Simulation summary

AgMg2AlTe4 (I-42m, No. 121), V_{Te} center by r2SCAN+rVV10 with HSE06 band edges → 300 K emission peak width (FWHM) for capture of a VBM hole by the -1 charge state 0.33 eV
ZrW4Mo5 (P4/mmm, No. 123) by DFT (r2SCAN) → PDOS(EF) of zirconium 4d orbitals per eV per atom of Zr 0.33, PDOS(EF) of tungsten 5d orbitals per eV per atom of W 0.21, PDOS(EF) of molybdenum 4d orbitals per eV per atom of Mo 0.50
Mg2CoSi2 (C2/m) by DFT (r2SCAN) → B0 100 GPa
Ca4MgGa (C2/c, No. 15) by DFT (r2SCAN) → N(EF) 1.00 per eV per atom
LiMnUSe4 (Imma, No. 74) by r2SCAN+rVV10 → PDOS(EF) of manganese 3d orbitals per eV per atom of Mn 0.27, PDOS(EF) of uranium 6d orbitals per eV per atom of U 0.086, PDOS(EF) of uranium 5f orbitals per eV per atom of U 0.80, PDOS(EF) of selenium 4p orbitals per eV per atom of Se 0.20
SrIrPdGaSn (P4/nmm, No. 129) by DFT (r2SCAN) → B0 102 GPa
Gd3GaO6 (Cmc21, No. 36) by r2SCAN and HSE06 → frequency of the strongest IR mode 305 1/cm, integrated molar absorption coefficient of the strongest IR band 1490 km/mol, ΣI_IR 7522 km/mol, highest LO frequency of the IR-active modes 679 1/cm
CaRuRhSi2 (I-4m2, No. 119) by DFT (r2SCAN) → 4d orbital population per Ru atom (occupied states) 7.7, occupied Ru 4d band center relative to the Fermi level -2.54 eV, 4d orbital population per Rh atom (occupied states) 8.5, occupied Rh 4d band center relative to the Fermi level -3.16 eV, 3p orbital population per Si atom (occupied states) 2.9, occupied Si 3p band center relative to the Fermi level -3.60 eV
Y4AgGa3 (P63/mmc, No. 194) by DFT (r2SCAN) → ΔHf -0.4 eV/atom
KV4O8 (C2/m, No. 12) by r2SCAN+U → mean Bader atomic volume of potassium 18.0 Å³, mean Bader atomic volume of vanadium 7.1 Å³, mean Bader atomic volume of oxygen 12.4 Å³
NaYGeO4 (Pnma, No. 62), (101) surface, half a layer of Na termination above 3 O by DFT (r2SCAN) → energy of filled surface states above the top of the valence band 0.45 eV, unoccupied surface-state position below the conduction band edge 0.35 eV, mean tensile surface stress (τ11 + τ22)/2 0.2 N/m
inverse spinel magnesium gallate (Imma, No. 74), Fe_{Mg} center by r2SCAN with HSE06 band edges → (3+/2+) triple donor level below the conduction band 4.31 eV, (2+/1+) double donor level above the valence band 1.24 eV, (2+/1+) double donor level below the conduction band 3.31 eV, (1+/0) donor level above the valence band 3.50 eV, (1+/0) donor level below the conduction band 1.05 eV
HgCdGeSe4 (I-4) by r2SCAN+rVV10 → in-plane (ab) hole effective mass 0.64 m_0, effective mass of holes in the c direction 0.73 m_0
LaPd2Ga2 (P4/nmm, No. 129) by DFT (r2SCAN) → 5d orbital population per La atom (occupied states) 2.0, occupied La 5d band center relative to the Fermi level -2.45 eV, 4f orbital population per La atom (occupied states) 0.2, occupied La 4f band center relative to the Fermi level -1.85 eV, 4d orbital population per Pd atom (occupied states) 9.2, occupied Pd 4d band center relative to the Fermi level -3.45 eV
Lu6WO12 (R-3, No. 148) by r2SCAN shifted to the HSE06 gap → static refractive index n(0) 2.05, ion-clamped dielectric constant 4.21, refractive index at 589 nm 2.10, double refraction at long wavelengths 0.033, birefringence (λ = 589 nm) 0.034, νd 33
CaPu2Te4 (I-42d, No. 122) by r2SCAN+rVV10 → on-site magnetic moment m_Pu 5.00 μB, on-site magnetic moment m_Te -0.11 μB
Zr2VB2 (P4/mbm, No. 127), plane: (0 0 1), along: 1 0 0 by DFT (r2SCAN) → τ_ideal on (001) along [100] 24.4 GPa
heidornite (Na2Ca3B5O8(SO4)2(OH)2Cl), Se_{Cl} center by r2SCAN with HSE06 band edges → zero-phonon energy for electron capture at a centre of charge 0 4.28 eV, structural relaxation energy after a defect of charge 0 captures an electron 1.20 eV, mean energy of the phonons coupled to electron capture by a center of charge 0 95 meV, lower bound on the Huang–Rhys factor S for electron capture in charge state 0 12.6, classical energy barrier to non-radiative electron capture by the defect in charge state 0 1.97 eV, peak photon energy emitted if electron capture by the 0 charge state is radiative 3.07 eV
Cu2GaAlSe4 (I-42m, No. 121), Mg_{Al} center, in the growth regime where the defect forms most readily by r2SCAN with HSE06 band edges (remark: further charges may be stable) → energy of defect formation with the Fermi level at the gap centre 0.07 eV
CaCN2 (calcium cyanamide) (Pnma, No. 62), (100) surface, N termination above Ca by DFT (r2SCAN) → Δz of surface N (positive away from the slab center) -0.11 angstrom
Si3B22C4 (Cm, No. 8), (11-1) surface by DFT (r2SCAN) (remark: may be polar) → γ_surf 2.6 J m⁻²
HfPtSi (F-43m, No. 216) by PET-OMAD-S (machine-learned potential) → average volume per atom 18 Å³ per atom; vs measured: HfPtSi (Pnma): volume 15.91 Å³/atom (diffraction)
K2CdPbO4 (P2/m, No. 10) by hybrid DFT (HSE06) (remark: doubtful) → calculated largest energy gap near the Fermi level 2.143 eV
Ni4GeSi3 (P21/m), dilute Ag solute by DFT (r2SCAN) (remark: it replaces Si) → solution energy at the solubility limit 1.26 eV, relaxation volume ΔV_rel 5.4 Å³ per solute atom